Computed values

1. L11 PtCu (space group R-3m), at 5 GPa: r2SCAN meta-GGA volume 13 Å^3/atom
2. monoclinic copper(II) sulfate (space group C2/c): r2SCANh site magnetic moment (max.) 0.75 μB, μ_0M_s 0.00 T, FM stabilisation energy against the most favourable competing order 0.0 meV per magnetic atom; vs measured: CuSO4 (CuSO4 type, Pnma): ordered moment = 0.8 μB (for Cu, neutron diffraction)
3. monoclinic WReS4 (space group Cm), free-standing 2D crystal, 1 ML: optB88-vdW cleavage energy 0.5 J/m^2
4. orthorhombic cadmium zirconate (space group Pnma): HSE06 hybrid DFT theoretical minimum direct band gap 4.15 eV
5. tetragonal In2AlN3 (space group I-4m2): PET-OMat-S (machine-learned potential) volume 14 Å^3/atom
6. orthorhombic K2SrCdSb2 (space group Pmc21): r2SCAN+rVV10 conduction-band density of states effective mass 0.15 m_e, electron effective mass in the lightest direction 0.11 m_e, electron effective mass in the heaviest direction 0.23 m_e, vertical energy gap from the conduction band edge to the next band up 0.96 eV, hole DOS mass 1.05 m_e, mh* along the lightest direction 0.40 m_e
7. MoOBr4 (space group I4): r2SCAN+D4 theoretical minimum direct band gap 0.82 eV
8. quadruple perovskite CaCu3Mn4O12 (space group Im-3): r2SCAN+U compression modulus 220 GPa
9. HfFe6Ga6 (space group Immm): r2SCAN meta-GGA volume 14 Å^3/atom
10. monoclinic mercury indium selenide (space group C2/m): HSE06+D3 E_compound − E_competing phases 27 meV atom⁻¹
11. rhombohedral NaInS2 (space group R-3m): a symmetry test for piezoelectricity unsigned longitudinal piezoelectric modulus d in the c direction 0.0 pC/N, maximum thickness-extensional electromechanical coupling k_t² 0.0 %, maximum longitudinal piezoelectric strain coefficient 0.0 pC/N, e33,max 0.00 C/m2, maximum effective transverse piezoelectric coefficient e31,f 0.00 C/m2, g33,max 0 mV m/N
12. tetragonal NiAgIr2 (space group P4/mmm): r2SCAN meta-GGA ab-plane ρ × λ 5.116 10⁻¹⁶ Ω m², ρ × λ parallel to the c axis 6.119 10⁻¹⁶ Ω m², Poisson's ratio (Hill) 0.341, isotropic aggregate VP 4.723 km/s, shear sound speed (polycrystalline) 2.321 km/s, Debye temperature from elastic wave velocities 321.9 K
13. tetragonal Li2EuGeS4 (space group I-42m): r2SCAN meta-GGA theoretical minimum direct band gap 0.39 eV
14. layered LCO: GGA-PBEsol lowest optical phonon frequency at Γ (imaginary shown as negative) 247.2 cm^-1, average lattice thermal conductivity at 300 K 28.98 W/mK, κph(300 K) perpendicular to the c axis 39.71 W/mK, phonon thermal conductivity along the c-axis at 300 K 7.513 W/mK, mean κ_lat of the monoisotopic crystal at T = 300 K 29.49 W/mK; vs measured: thermal conductivity = 4 W/(m K) (polycrystal, 280 K, steady-state)
15. cubic LiGa (space group Fd-3m): GGA-PBEsol (remark: doubtful) electron-phonon mass enhancement parameter λ 0.297, 300 K electron mean free path 23.80 nm
16. monoclinic ferrous oxide (space group P21/c): r2SCAN+U ΔEf -1.4 eV per atom; vs measured: FeO (Fm-3m): formation enthalpy = -272 kJ/mol (powder, tabulated thermochemical value)
17. tetragonal TlLaMnO4 (space group P4/nmm): r2SCAN+rVV10 ΔEf -2.4 eV per atom
18. triclinic LiMnF4 (space group P1): the learned potential PET-OMATPES, at its own relaxed structure and not DFT's mean atomic volume of the MLFF-optimized structure 17.90 Å^3/atom, E_f (MLIP energies, MLIP-relaxed geometries) -2.905 eV per atom, ΔE_MLIP vs. competing phases (all phases MLIP-relaxed) 103 meV atom⁻¹
19. trigonal Ni2Ga3 (space group P-3m1): r2SCAN meta-GGA volume 14 Å^3/atom; vs measured: volume = 13.89 Å³/atom (diffraction)
20. trigonal K2Ga2As2O7 (space group P-3m1): r2SCAN+rVV10 volumetric mass density 3.62 g cm⁻³, E_compound − E_competing phases 2 meV atom⁻¹, atomisation energy per atom 4.49 eV per atom
21. tetragonal ZrMnNi2Sb2 (space group I-42d): r2SCAN meta-GGA magnetic moment per atom 0.0 μ_B/atom
22. BOF (space group I41): r2SCAN0 theoretical minimum direct band gap 9.36 eV, volumetric mass density 1.74 g cm⁻³
23. monoclinic Ca2LuOsO6 (space group P21/c): r2SCAN meta-GGA volumetric mass density 7.17 g cm⁻³, E_compound − E_competing phases -10 meV atom⁻¹, atomisation energy per atom 6.13 eV per atom
24. orthorhombic Y2CoTe6 (space group Amm2): r2SCAN+rVV10 integrated solar absorptance A_sol of an optically flat surface 50 %, quasi-static Q_LSPR (−ε1/ε2) at 633 nm 0.00, power reflection coefficient at 633 nm 41 %
25. tetragonal BaCaCd (space group I4mm): GGA-PBEsol volumetric mass density 4.35 g cm⁻³, density of states at the Fermi level 0.93 per eV per atom
26. hexagonal NbAl2B6 (space group P6/mmm): r2SCAN meta-GGA ρ(300 K) for 8 nm × 8 nm wire from r2SCAN 25.8 μΩ-cm
27. Mg2Pt3AlGe3 (space group I-4m2): r2SCAN meta-GGA width of the hyperbolic energy window 0.00 eV, chroma C* 45, lightness in CIE L*a*b* colour space 86, color coordinate a* -1, CIELAB b* 45, lowest principal plasma energy 5.53 eV
28. cubic cadmium arsenide (space group Pn-3m): r2SCAN+rVV10 volumetric mass density 6.33 g cm⁻³, E_compound − E_competing phases 172 meV atom⁻¹, atomisation energy per atom 2.00 eV per atom, density of states at the Fermi level 0.10 per eV per atom; vs measured: Cd3As2 (I41/acd): density = 6.25 g/cm³ (300 K, X-ray)
29. tetragonal NaScCr2O8 (space group I-4m2): r2SCAN meta-GGA Fröhlich coupling constant for electrons 2.85, large electron polaron binding energy 171.4 meV, hole Fröhlich coupling constant α 6.61, average LO phonon energy 58 meV, high-frequency relative permittivity used in polaron modelling 4.14, static dielectric constant ε0 in the Fröhlich polaron model 14.5
30. CaC2-I (space group I4/mmm), +1.5% uniaxial strain along [110]: HSE06 hybrid DFT theoretical Eg^dir 3.657 eV
31. zinc-blende CdSe (space group F-43m): AFQMC on cohesion (against r2SCAN+rVV10) AFQMC correction to E_coh -0.15 eV per atom
32. trigonal germanium (space group P-3m1), substitutional Si (Si_Ge), -2% biaxial strain in the (0001) plane, 1/36 doping: GGA-PBE energy of substitution 0.1 eV